La₂Ru₃Si [R-3m, #166]
functional: r²SCAN
calculated bandgap: 0.0 eV

WFe2Ni6 [C2/m]
functional: r²SCAN
ρλ product along the least favorable axis: 16.0 ×10⁻¹⁶ Ω m²
current spin polarisation P: 19 %

DyErO₂Br₂ [P4mm, #99]
functional: r2SCAN+rVV10
E_f: -3.3 eV/atom

LaFeGe₃ [Cmmm, #65]
functional: r²SCAN
atomic volume: 20 A^3/atom
measured: LaFeGe3 (I4mm): volume 19.01 Å³/atom (295 K, diffraction)

KHo(CO₃)₂ [C2/c, #15]
functional: r²SCAN
remark: 4f levels left out
E_above_hull: 0.0 meV per atom
ρ: 4.19 g/cc

SrPdZn₆ [P4/mmm, #123]
functional: r²SCAN
unscreened Drude ħω_p: 6.20 eV
smallest principal Drude plasma energy ħω_p: 5.73 eV
lowest plasmon excitation energy: 11.17 eV
plasmonic quality factor −ε_1/ε_2 at 633 nm: 1.7
solar energy absorption of an opaque layer: 22 %
daylight transmission at 10 nm thickness: 31 %

PdO2 [Pnnm], gap: G0W0, wavelength: 248, thickness: 500
functional: r2SCAN+rVV10 with independent particles and G0W0's gap
polarization anisotropy of the absorption onset: 0.12 eV
α at λ = 248 nm: 132.43 per μm
theoretical maximum solar cell efficiency for a film 500 nm thick: 19.7 %
ε_∞ (IPA): 17.77

ZnGeAsP [Cc]
functional: GW (G0W0 from r2SCAN)
calculated minimum direct band gap: 1.70 eV
quasiparticle residue at the top of the valence band: 0.77
Z_CBM: 0.78
calculated band gap including spin-orbit coupling: 1.64 eV
calculated min. direct gap (incl. SOC): 1.66 eV

Zn₂BiSbO₆ [R-3, #148]
functional: SevenNet-0 (machine-learned potential)
atomic volume: 14 A^3/atom

InAl4Te7 [Pmn21]
functional: r2SCAN+rVV10
linear pressure coefficient of E_g: -64.7 meV/GPa
calculated derivative of the band gap with respect to ln V: 1.26 eV
calculated rate of change of the minimum vertical gap with the natural logarithm of volume: 0.13 eV
log-log slope of magnetic moment versus volume: 0.47
modulus of hydrostatic compression: 19.5 GPa

ZnNiAl4O8 [R3m]
functional: r2SCAN+U
elastic stiffness C11: 371 GPa
elastic stiffness C12: 140 GPa
elastic stiffness C13: 117 GPa
elastic stiffness C33: 417 GPa
elastic stiffness C44: 48.0 GPa
elastic stiffness C14: 21.9 GPa

C₂₄H₃₀F₈N₂O₆ [P-1, #2]
functional: r2SCAN with spin–orbit coupling
valence-band spin-splitting energy: 0.00 meV
valence-band spin-splitting coefficient α: 0.00 eV Å
conduction-band spin splitting: 0.00 meV
conduction-band spin-splitting coefficient α: 0.00 eV Å

La₂W₂O₉ [P-1, #2], H interstitial defect (Hᵢ)
functional: r2SCAN with HSE06 band edges
trap level E_t − E_v (+/0): 3.66 eV
trap depth E_c − E_t (+/0): 0.83 eV

C5H3ClN2O2 [P1], at 4 GPa
functional: DFT-LDA
remark: doubtful
direction-averaged hole mass m_h (harmonic mean): 2.604 mₑ

TaV₂InC₂ [P6₃/mmc, #194]
functional: r²SCAN
tantalum 5d density of states at the Fermi energy per eV per tantalum atom: 0.21
vanadium 3d density of states at the Fermi energy per eV per vanadium atom: 1.16
indium 5s density of states at the Fermi energy per eV per indium atom: 0.006
indium 5p density of states at the Fermi energy per eV per indium atom: 0.079
carbon 2p density of states at the Fermi energy per eV per carbon atom: 0.077

Ca₇SnN₆ [Ibam, #72]
functional: r²SCAN
rms atomic displacement of calcium per Cartesian direction at 0 K: 0.050 angstrom
rms atomic displacement of tin per Cartesian direction at 0 K: 0.032 angstrom
rms atomic displacement of nitrogen per Cartesian direction at 0 K: 0.063 angstrom